First-principles data

Compound	Symmetry	Functional	Remark	Result	measured
NbIrZn₂	Pmmn	r2SCAN	-	N_4d(EF) of Nb in states/(eV·Nb atom) 0.47; N_5d(EF) of Ir in states/(eV·Ir atom) 0.22; N_3d(EF) of Zn in states/(eV·Zn atom) 0.008	-
Y2Rh2Cu	C2/c	r2SCAN	-	mean Y Bader volume 15.6 Å3; mean Rh Bader volume 23.6 Å3; mean Cu Bader volume 17.6 Å3	-
FePd₃	I4/mmm	MACE-MPA-0 (machine-learned potential)	-	formation energy per atom -0.10 eV per atom	FePd3 (Pm-3m): formation enthalpy -63.99 kJ/mol (high-temperature direct synthesis calorimetry)
HfZr₂Se₆	P3̄m1	r2SCAN+SOC	The undoped crystal's own electrons and holes change the coefficient by 10 μV/K or more up to 10¹⁸ per cm³ at 600 K and up to 10¹⁹ at 900 K, and the second set's often at heavier doping and lower temperature too. Those values hang on the gap, and on giving electrons and holes the same relaxation time. r2SCAN usually makes a gap too narrow. HSE06 gives these bands a gap of 0.82 eV	intrinsic a-axis conductivity per unit relaxation time (σa/τ) at room temperature 0.00023 ×10¹⁸ per Ω m s; intrinsic a-axis conductivity per unit relaxation time (σa/τ) at T = 600 K 0.092 ×10¹⁸ per Ω m s; intrinsic a-axis conductivity per unit relaxation time (σa/τ) at T = 900 K 0.89 ×10¹⁸ per Ω m s	-